First-principles data

| crystal | space group | system | functional | remark | result | experiment |
|---|---|---|---|---|---|---|
| Sc2KF7 | #65 | - | HSE06 | - | computed minimum direct energy gap 8.39 eV | - |
| famatinite-type Ga0.75Al0.25As | - | - | PBEsol+D3(BJ) | - | mean atomic volume 22 A^3/atom | - |
| AlTiHf | #194 | - | r²SCAN | - | volumetric mass density 7.75 g/cc; energy of cohesion 5.22 eV per atom; density of states at the Fermi energy 0.86 per eV per atom | - |
| ReAlSi | Pnma | - | r²SCAN | - | mean atomic volume 13 A^3/atom | - |
| SrInAl2Sb | P3m1 | (11-20) surface, 9.0 Å film | LDA | - | computed Eg 0.0 eV | - |
| GaAs (gallium monoarsenide) | - | - | PBEsol | without LO-TO splitting | ω_max(Γ) 263 cm⁻¹ | highest zone-centre phonon = 268.2 cm⁻¹ (far-infrared ellipsometry) |
| VMg2O3 | #44 | - | r²SCAN | - | net magnetization μ₀M with unconstrained spin directions 0.03 T; energy of the FM state above the lowest magnetic order (collinear or noncollinear) 252 meV per magnetic atom | - |
| GaAgP2S6 | #163 | - | r²SCAN+rVV10 | - | volumetric mass density 3.50 g/cc; E_compound − E_competing phases 19 meV per atom; energy of cohesion 3.57 eV per atom | - |
| Fe4ZnCaO8 | #160 | uniaxially strained by -4.5% along [1-100], zero transverse strain | rigid-ion Morse (force field) | - | energy difference ΔE with respect to the unstrained lattice 19.94 meV per atom; stress along the uniaxial loading direction (positive for tension) -13.29 GPa | - |
| Pb3KSbTe5 | #160 | - | r²SCAN+rVV10 | - | formation energy -0.5 eV per atom | - |
| ordered Mg0.25Zn0.75S | #215 | - | PBEsol | - | mean atomic volume 20 A^3/atom | - |
| PbTeO3 (lead(II) tellurite) | #160 | - | r²SCANh | - | mean atomic volume 20 A^3/atom | PbTeO3 (C2/c): volume = 17.79 Å³/atom (diffraction) |
| ordered CdS0.5Se0.5 | #115 | -1% [001] uniaxial strain | PBEsol | - | computed Eg 0.7 eV | - |
| CsF3 (caesium trifluoride) | #166 | - | r²SCAN | - | mean atomic volume 19 A^3/atom | - |
| wurtzite gallium monophosphide | #186 | - | PBEsol | - | wavenumber of the lowest-lying optical phonon at the Brillouin zone centre (negative if imaginary) 73.22 cm⁻¹; Tr(κL)/3 at room temperature 105.5 W/(m K); lattice thermal conductivity perpendicular to the c axis at room temperature 108.4 W/(m K); κL,c(300 K) 99.56 W/(m K); Tr(κL)/3 at room temperature with zero isotopic mass variance 116.8 W/(m K) | GaP (F-43m): thermal conductivity = 110 W/(m K) (300 K), thermal conductivity = 100 W/(m K) (300 K); GaP (cubic, F-43m): thermal conductivity = 0.77 W/(cm K) (300 K) |
| Sn3ZrSe8 | #166 | at the lattice parameters of ZrSn3S8 | PBEsol | - | mean density of states in a window of roughly ±0.4 eV centred on EF 0.282 states/eV per atom | - |
| RbOsOF4 | P4/m | - | r²SCAN | - | formation energy -2.3 eV per atom | - |
| antifluorite dilithium sulfide | #225 | - | PET-MAD-S 1.6 (machine-learned potential) | - | mean atomic volume 15 A^3/atom | volume = 15.62 Å³/atom (diffraction) |
| (010)-oriented C54 titanium disilicide surface | #70 | film 10.2 angstroms in thickness | PBEsol | - | mean density of states in a window of roughly ±0.2 eV centred on EF 0.566 states/eV per atom | - |
| LuTe4 | #129 | - | r²SCAN+rVV10 | - | computed Eg 0.0 eV | - |
| NbWS4 | Cm | sheet, 1 layer | PBE+D3(BJ) | - | cleavage energy 0.6 J/m2 | - |
| Al2SrGe2 | #164 | at the lattice parameters of SrAl2Si2 | PBE | - | mean density of states in a window of roughly ±0.2 eV centred on EF 0.110 states/eV per atom | - |
| CoAcO3 | #221 | - | r²SCAN | - | volumetric mass density 9.44 g/cc; energy of cohesion 5.88 eV per atom | - |
| NbMo2Al | P4/mmm | - | LDA | - | mean density of states in a window of roughly ±0.2 eV centred on EF 0.863 states/eV per atom; mean Fermi velocity ⟨vF⟩ 3.687 10⁵ m/s | - |
| Hg3GeF6 | #65 | - | rev-vdW-DF2 | - | mean atomic volume 20 A^3/atom | - |
| CsAcCdTe3 | Cmcm | - | PBE | - | formation energy -1.2 eV per atom | - |
| TlRbF3 | #225 | - | r²SCAN | - | total magnetic moment per atom 0.0 μB/atom | - |
| CaSrCl3 | #65 | - | r²SCAN | - | total magnetic moment per atom 0.0 μB/atom | - |
| Ni3NbMg2As3 | #156 | - | r²SCAN | - | volumetric mass density 6.39 g/cc; E_compound − E_competing phases 74 meV per atom; energy of cohesion 4.09 eV per atom; density of states at the Fermi energy 0.45 per eV per atom | - |
| Pt2SnS6 | #164 | - | r²SCAN+D3(BJ)-ATM | doubtful: it relaxed to a cell whose proportions differ from the given one's by over 8% | computed largest energy gap near the Fermi level 0.853 eV; computed energy separation between the highest filled and lowest empty states 0.853 eV | - |
| (111)-oriented InPt5Si surface | #123 | - | r²SCAN | - | surface formation energy 1.7 J/m2 | - |
| Li4CaB2O6 | #58 | - | r²SCAN | - | total magnetic moment per atom 0.0 μB/atom | - |